Calculated properties

1. RbHSO4 (space group Pc), H monovacancy (V_H), Wyckoff 2a (0.0, 0.43, 0.3), at the chemical potential limit that most favors the defect: r2SCAN with HSE06 band edges (remark: further charges may be stable) defect formation energy ΔHD,q (q = 0, EF = EV) 0.39 eV, defect formation energy ΔHD,q (q = -1, EF = EV) 3.44 eV
2. TeO2 (space group C2): HSE06 (remark: doubtful: it relaxed to a cell whose proportions differ from the given one's by over 8%) calculated direct gap Eg,dir 4.383 eV [observed: TeO2 (alpha-TeO2 (paratellurite), P41212): smallest direct gap = 3.79 eV (powder, diffuse reflectance spectroscopy)]
3. vanadium carbide (V4C3) (space group R-3m): r2SCAN bulk modulus B 273 GPa
4. AgCuCdSnSe4 (space group I-4): r2SCAN + spin-orbit coupling (remark: The undoped crystal's own electrons and holes change the coefficient by 10 μV/K or more up to 10¹⁹ per cm³ at 300 K, up to 10²⁰ at 600 K and up to 10²⁰ at 900 K, and the second set's often at heavier doping and lower temperature too. Those values, of which some even have their sign reversed, hang on the gap, and on giving electrons and holes the same relaxation time. r2SCAN usually makes a gap too narrow. HSE06 gives these bands a gap of 0.56 eV) intrinsic S at 300 K -74 μV K⁻¹, intrinsic S at 600 K -63 μV K⁻¹, intrinsic S at 900 K -63 μV K⁻¹
5. TiVIr2 intermetallic (space group P4/mmm): r2SCAN average volume per atom 14.4 A^3/atom
6. K2NaLaF6 (space group P21/c): r2SCAN mean K Bader volume 19.8 Å³, mean Na Bader volume 8.2 Å³, mean La Bader volume 18.9 Å³, mean F Bader volume 18.2 Å³
7. Ca3InN3 (space group P63/m): r2SCAN indium 5s occupation number per atom 1.0, occupied In 5s band center relative to the valence band maximum -5.90 eV, indium 5p occupation number per atom 1.5, occupied In 5p band center relative to the valence band maximum -3.84 eV, nitrogen 2p occupation number per atom 4.6, occupied N 2p band center relative to the valence band maximum -1.20 eV
8. Ti5MoMn6 intermetallic (space group Immm): r2SCAN mean Ti Bader volume 10.0 Å³, mean Mo Bader volume 16.3 Å³, mean Mn Bader volume 15.7 Å³
9. Ca3Au3Ga8 intermetallic (space group C2/m): r2SCAN maximum ρλ over the transport axes 27.8 ×10⁻¹⁶ Ω m²
10. strontium cerium protactinium nitride (Sr3Ce2PaN6) (space group C2/m): r2SCAN cerium 5d occupation number per atom 1.6, Ce 5d-band center vs. EF (occupied states) -3.01 eV, cerium 4f occupation number per atom 1.0, Ce 4f-band center vs. EF (occupied states) -1.20 eV, protactinium 6d occupation number per atom 1.9, Pa 6d-band center vs. EF (occupied states) -3.34 eV
11. manganese cobalt silicide (MnCoSi3) (space group P-4c2): r2SCAN shear elastic modulus 128 GPa, Young's modulus E 316 GPa
12. tantalum rhenium carbide (Ta4ReC4) (space group I4/m): r2SCAN density ρ 15.03 g cm⁻³, energy relative to the most stable decomposition products 92 meV/atom, cohesive energy Ec 8.30 eV atom⁻¹, DOS(EF) 0.30 per eV per atom